Simulation summary

PBEsol gives Zn2Ni2Ca (I4/mmm) a lowest optical phonon at the zone centre (negative if imaginary) of 101.9 cm⁻¹.
HSE06 predicts that SrCa3Ag8 (Cm) has a formation energy of -0.25 eV/atom.
r2SCAN gives KBaScWO6 (P3m1) a density of 5.97 g/cm³ and a cohesive energy of 6.14 eV/atom.
HSE06 gives Ta2P3 (P-6m2) a lowest optical phonon at the zone centre (negative if imaginary) of 111.0 cm⁻¹.
r2SCAN+rVV10 predicts that a cubic LaS (100)/tetragonal ScVO4 (110) stack has a shortest distance across of 2.30 Å and an interface dipole of -3.14 eV.
PET-OMat-S (machine-learned potential) predicts that Pd5NiSi3 (I-4m2) has an elastic constant C44 of 39.96 GPa, a Poisson's ratio (Hill average) of 0.393, a longitudinal speed of sound in a polycrystal of 4.971 km/s, a transverse speed of sound in a polycrystal of 2.090 km/s and an elastic Debye temperature of 284.4 K.
r2SCAN+rVV10 gives Ga10Se13 (R3) an energy above competing phases of 24 meV/atom.
r2SCAN+rVV10 gives TaSc2S5 (C2/m) a density of 4.33 g/cm³, an energy above competing phases of 83 meV/atom, a cohesive energy of 5.77 eV/atom and a states at Fermi level of 0.30 per eV per atom.
r2SCAN predicts that TmTbS4 (Cm) (remark: 4f levels left out) has an energy above hull of 8 meV/atom and a density of 5.60 g/cm³.
r2SCAN gives ScTi2N2 (R-3m) a shear modulus of 103 GPa and a Young's modulus of 261 GPa.
r2SCAN predicts that the (11-20) surface of RuCo3Ni3 (R3m) (6.3 Å film) has a net magnetic moment of 1.23 μB/atom.
r2SCAN with HSE06 band edges predicts that O vacancy in scheelite-type YVO4 (I41/a) has a unpaired electrons (charge +2) of 0.00 and a unpaired electrons (charge +1) of 1.
r2SCAN+rVV10 with HSE06 band edges predicts that a Si interstitial in Tl2SiS3 (P-1) (remark: further charges may be stable) has a transition level above valence band (+1/0) of 1.76 eV and a transition level below conduction band (+1/0) of 0.88 eV.
mBEEF gives silicon(IV) oxide (SiO2) (P-3m1) a computed smallest direct gap of 7.564 eV. When SiO2 (P42/mnm) is measured, the optical gap is 8.75 eV (single crystal, 290 K, optical absorption threshold).
r2SCAN predicts that Sr3Ga4Sn4 (Immm) has a resistivity times mean free path along worst axis of 154 ×10⁻¹⁶ Ω m².
r2SCAN with HSE06 band edges gives substitutional F on the S site in iridium disulphide (IrS2) (Pnma) (direct coordinates 0.49 0.25 0.72, Wyckoff symbol 4c) a transition level above valence band (+1/0) of 0.79 eV, a transition level below conduction band (+1/0) of 0.34 eV, a transition level above valence band (0/-1) of 0.92 eV and a transition level below conduction band (0/-1) of 0.21 eV.
LDA predicts that InAgAuPd (Pmmm) (constrained to the PdAuCuIn lattice) has a computed band gap of 0.00 eV.
r2SCAN+rVV10 gives C12H24Cl2CuN4O18Sr2 (P-1) an elastic constant (C45) of 2.1 GPa, an elastic constant (C46) of -2.9 GPa and an elastic constant (C56) of -0.5 GPa.
r2SCAN+rVV10 gives a face-centered cubic Au (100)/rhombohedral CuAlO2 (01-12) stack a shortest distance across of 2.78 Å and an interface dipole of 0.73 eV.
r2SCAN gives Al3AgZr12 (P4/mmm) a permittivity at 633 nm (ε1) of -3.8 and a permittivity at 633 nm (ε2) of 21.
r2SCAN predicts that PdRh2Ni (P4/mmm) has a field gradient Vzz (Pd) of 0.68 ×10²¹ V/m², a field gradient's asymmetry (Pd) of 0.00, a quadrupole coupling size (Pd) of 10.9 MHz and a highest NQR line (Pd) of 3.26 MHz.
r2SCAN with HSE06 band edges predicts that substitutional Ni on the Sr site in cubic strontium titanium trioxide (Pm-3m) (in the growth environment that most promotes this defect) (remark: The perfect crystal gains by a distortion that a defect or a carrier set off in another calculation, so it is probably unstable at 0 K, and these numbers are for the undistorted form) has a formation energy with Fermi level in mid gap of 1.65 eV.
r2SCAN predicts that Mg2BiLiNa2O6 (C2/m) has a mean electron effective mass of 0.55 m_e.
HSE06 gives GaBiO2S (P4mm) a computed least direct gap of 3.42 eV, a computed band gap with spin-orbit coupling of 2.30 eV and a computed least direct gap with spin-orbit coupling of 3.20 eV.